crystal & space group & system & method & remark & result & measured \\
\hline
Y4Pd2Zn & R-3m, rhombohedral & - & r2SCAN & - & lightness in the CIE L*a*b* color space 75; a* -2; CIE b* 19; chroma (C*_ab) 19 & - \\
CuNiS2 & Pmn21, orthorhombic & - & r2SCAN & - & worst-axis ρ_0λ 54.0 ×10⁻¹⁶ Ω m² & - \\
KRb3Li4Te4 & P-1, triclinic & - & r²SCAN+rVV10+SOC & doubtful: it includes the strain energy of another functional's geometry & relative energy vs. I4mm ordering -0.372 meV atom⁻¹ & - \\
Ga7PAs2Sb4 & Imm2, orthorhombic & substitutional S on the As site (S_As) (site 2 of 2), substituted fraction x = 1/4 & PBEsol & - & calculated highest occupied to lowest unoccupied eigenvalue gap 0.000 eV & - \\
La3AgO6 & P2/m & - & r2SCAN & - & per-atom electron population of the occupied O(2p) states 4.8; occupied O 2p band center relative to the valence band maximum -1.48 eV & - \\
hexagonal ZnO (0001)A/hexagonal WSe2 (0001) & - & - & r²SCAN+rVV10 with HSE06 band edges & - & ΔE_v (ZnO relative to WSe2) -0.591 eV; ΔE_c (ZnO relative to WSe2) 0.515 eV & - \\
silver gallium sulfide (AgGaS2) & P3m1, trigonal & - & r2SCAN & without LO-TO splitting & highest phonon wavenumber at q = 0 (without LO–TO splitting) 367 cm-1 & AgGaS2 (I-42d): highest zone-centre phonon = 368.3 cm⁻¹ (E(TO) mode) \\
TiVInC & P-6m2, hexagonal & - & r2SCAN & - & per-atom electron population of the occupied Ti(3d) states 2.8; centroid of the occupied Ti 3d PDOS (E_F = 0) -2.50 eV; per-atom electron population of the occupied V(3d) states 3.8; centroid of the occupied V 3d PDOS (E_F = 0) -2.32 eV; per-atom electron population of the occupied In(5s) states 1.1; centroid of the occupied In 5s PDOS (E_F = 0) -5.82 eV & - \\
HZO (HfZrO4) & Pc, monoclinic & Mg-W pair (Mg_Hf–W_Hf), alloy with ordered site occupancy & PBE0 & some electrons of Mg_Hf–W_Hf(-5) may be the host's own; Mg_Hf–W_Hf(-5) may not be converged & metastable (4-/5-) CTL above the VBM 5.64 eV & - \\
H-type lanthanum disilicate & - & O vacancy (V_O), 2i Wyckoff site with reduced coordinates (0.06, 0.98, 0.15) & HSE06 & further charges may be stable & emission bandwidth at 300 K for electron capture by a center of charge +1 0.79 eV & - \\
CaIr3Si2 & P6/mmm & - & r2SCAN & - & Ca 3d projected DOS at the Fermi level (states/eV per Ca atom) 0.15; Ir 5d projected DOS at the Fermi level (states/eV per Ir atom) 0.34; Si 3p projected DOS at the Fermi level (states/eV per Si atom) 0.19 & - \\
AgIrF5 & C2/c, monoclinic & - & r2SCAN & - & m_e* (DOS) 11 mₑ; effective DOS N_c (T = 300 K) 9.4e+20 cm⁻³; energy distance to the next-lowest conduction band with the same spin orientation 0.00 eV; effective mass of holes 6.3 mₑ; hole DOS effective mass 6.3 mₑ; effective valence band density of states (300 K) 4e+20 cm⁻³ & - \\